Simulation summary

| Formula | Symmetry | System | Functional | Aggregate shear-wave velocity V_S [km/s] | Debye temperature derived from elastic moduli [K] | experimental value |
|---|---|---|---|---|---|---|
| Ca4TeSe3 | Pm-3m | - | GGA-PBEsol | 2.796 | 307.9 | - |
| PdPt3 | Pm-3m | - | GGA-PBEsol | 1.930 | 263.7 | - |
| Al3PAs2 | No. 156 | - | GGA-PBEsol | 3.555 | 419.9 | - |
| CuAu-ordered GaAlAs2 | - | -1.2% uniaxial strain along [001] | GGA-PBEsol | 3.021 | 353.2 | - |
| Ca4SO3 | No. 221 | - | GGA-PBEsol | 4.523 | 589.3 | - |
| Al3P2As | No. 119 | - | GGA-PBEsol | 3.922 | 469.3 | - |
| CuAu-ordered InGaP2 | P-4m2 | +3% biaxial strain in the (001) plane | GGA-PBEsol | 2.971 | 344.4 | - |
| Li4Zn4PN3 | P-43m | - | GGA-PBEsol | 3.584 | 534.0 | - |
| Cd2TeS | No. 8 | - | PET-OMAD-S (machine-learned potential) | 1.625 | 177.0 | - |
| silver aluminum disulfide | No. 156 | +1.5% uniaxial strain along [0001] | GGA-PBEsol | 2.842 | 361.1 | - |
| α-magnesium dihydride | No. 136 | +0.5% uniaxial strain along [110] | GGA-PBEsol | 4.748 | 725.8 | - |
| SrPb3Te4 | No. 221 | - | GGA-PBEsol | 1.759 | 179.6 | - |
| Sn3WO8 | No. 71 | - | GGA-PBEsol | 3.279 | 471.4 | - |
| Li4SeS | P4/mmm | - | GGA-PBEsol | 3.562 | 461.6 | - |
| PdRuGe | No. 216 | - | r²SCAN | 2.340 | 312.7 | - |
| CuIr3 | Pm-3m | - | PET-OMAD-S (machine-learned potential) | 2.453 | 343.1 | - |
| YTiN2 | No. 123 | - | GGA-PBEsol | 5.184 | 748.5 | - |
| BeZnSeTe | R3m | -1% biaxial strain in the (0001) plane | GGA-PBEsol | 2.555 | 303.2 | - |
| BAlPSb | P3m1 | - | GGA-PBEsol | 3.767 | 463.1 | - |
| Cd4TeS3 | No. 215 | - | PET-OMAD-S (machine-learned potential) | 1.745 | 195.3 | - |
| Au2Ag7InSn2 | Amm2 | - | PET-MAD-S 1.6 (machine-learned potential) | 1.188 | 149.3 | - |
| HfZr2B6 | R-3m | - | PET-OMAD-S (machine-learned potential) | 5.106 | 775.9 | - |
| Y4AsP3 | Pm-3m | - | PET-OMAD-S (machine-learned potential) | 3.272 | 382.1 | - |
| Ba4Se3S | No. 221 | - | PET-OMAD-S (machine-learned potential) | 2.078 | 211.5 | - |
| NbMo | No. 221 | - | PET-OMAD-S (machine-learned potential) | 2.429 | 321.6 | Nb0.5Mo0.5 (alloy, bcc, Im-3m): Debye temperature = 380 K (calorimetric) |
| TaW2Mo | No. 47 | - | GGA-PBEsol | 2.771 | 365.9 | - |
| K4SeS | P4/mmm | - | GGA-PBEsol | 2.096 | 214.0 | - |
| zinc-blende ZnTe | - | -0.8% biaxial strain in the (001) plane | GGA-PBEsol | 2.045 | 224.8 | ZnTe (F-43m): Debye temperature = 225 K (from low-temperature elastic constants, on a single crystal) |
| Ta2NbB6 | No. 166 | - | GGA-PBE | 4.456 | 699.8 | - |
| Ca6AsP2I3 | C2/m | - | PET-OMAD-S (machine-learned potential) | 2.376 | 255.4 | - |
| Mg3CdTe4 | No. 215 | - | PET-OMAD-S (machine-learned potential) | 1.532 | 159.7 | - |
| GaBAsSb | No. 160 | +2.4% biaxial strain in the (0001) plane | GGA-PBEsol | 3.169 | 376.6 | - |